DFT results

formula & space group & system & method & result & expt. \\
\hline
tetragonal NaBF$_4$ (sodium borofluoride) & I$\bar{4}$2m, tetragonal & temperature: 300 & self-consistent phonons (a learned potential corrected by r2SCAN, on DFT's structure as the potential relaxed it when warm) & vibrational free energy at 300 K from SCPH with an r2SCAN-corrected potential 42.2 meV atom⁻¹; SCPH vibrational entropy S$_{vib}$ at 300 K (r2SCAN-corrected potential) 133.8 J/(mol K); minimum T with no imaginary phonon modes (SCPH + r²SCAN-corrected MLIP) 0.0 K & NaBF4 (Cmcm): standard entropy = 145.3 J/(mol K) (298.15 K, evaluated compilation) \\
monoclinic MoO$_6$W & Pc, monoclinic & temperature: 300 & self-consistent phonons (a learned potential corrected by r2SCAN+rVV10, on DFT's structure as the potential relaxed it when warm) & vibrational free energy at 300 K from SCPH with an r2SCAN-corrected potential 50.7 meV atom⁻¹; SCPH vibrational entropy S$_{vib}$ at 300 K (r2SCAN-corrected potential) 145.6 J/(mol K); minimum T with no imaginary phonon modes (SCPH + r²SCAN-corrected MLIP) 0.0 K & - \\
antifluorite disodium selenide (Na2Se) & - & temperature: 300 & self-consistent phonons (a learned potential corrected by r2SCAN, on DFT's structure as the potential relaxed it when warm) & vibrational free energy at 300 K from SCPH with an r2SCAN-corrected potential -31.9 meV atom⁻¹; SCPH vibrational entropy S$_{vib}$ at 300 K (r2SCAN-corrected potential) 109.2 J/(mol K); minimum T with no imaginary phonon modes (SCPH + r²SCAN-corrected MLIP) 0.0 K & - \\
Cu2ScIrS4 & Pm & temperature: 300 & self-consistent phonons (a learned potential corrected by r2SCAN, on DFT's structure as the potential relaxed it when warm) & vibrational free energy at 300 K from SCPH with an r2SCAN-corrected potential -11.3 meV atom⁻¹; SCPH vibrational entropy S$_{vib}$ at 300 K (r2SCAN-corrected potential) 248.0 J/(mol K); anharmonicity measure σ^A at 300 K without zero-point motion (SCPH, r2SCAN-corrected potential) 0.33 & - \\
triclinic Cl$_6$NaPPd & P1, triclinic & temperature: 300 & self-consistent phonons (a learned potential corrected by r2SCAN+rVV10, on DFT's structure as the potential relaxed it when warm) & vibrational free energy at 300 K from SCPH with an r2SCAN-corrected potential -22.7 meV atom⁻¹; SCPH vibrational entropy S$_{vib}$ at 300 K (r2SCAN-corrected potential) 315.0 J/(mol K); anharmonicity measure σ^A at 300 K without zero-point motion (SCPH, r2SCAN-corrected potential) 0.27 & - \\
LiGaGeO4 & Imma & temperature: 300 & self-consistent phonons (a learned potential corrected by r2SCAN, on DFT's structure as the potential relaxed it when warm) & vibrational free energy at 300 K from SCPH with an r2SCAN-corrected potential 60.7 meV atom⁻¹; SCPH vibrational entropy S$_{vib}$ at 300 K (r2SCAN-corrected potential) 98.0 J/(mol K); minimum T with no imaginary phonon modes (SCPH + r²SCAN-corrected MLIP) 0.0 K & - \\
LiThGeH & P-6m2 & temperature: 300 & self-consistent phonons (a learned potential corrected by r2SCAN, on DFT's structure as the potential relaxed it when warm) & vibrational free energy at 300 K from SCPH with an r2SCAN-corrected potential 34.9 meV atom⁻¹; SCPH vibrational entropy S$_{vib}$ at 300 K (r2SCAN-corrected potential) 92.8 J/(mol K); minimum T with no imaginary phonon modes (SCPH + r²SCAN-corrected MLIP) 0.0 K & - \\
rhombohedral IrKTe$_2$ & R$\bar{3}$m, rhombohedral & temperature: 300 & self-consistent phonons (a learned potential corrected by r2SCAN+rVV10, on DFT's structure as the potential relaxed it when warm) & vibrational free energy at 300 K from SCPH with an r2SCAN-corrected potential -41.2 meV atom⁻¹; SCPH vibrational entropy S$_{vib}$ at 300 K (r2SCAN-corrected potential) 155.6 J/(mol K); minimum T with no imaginary phonon modes (SCPH + r²SCAN-corrected MLIP) 0.0 K & - \\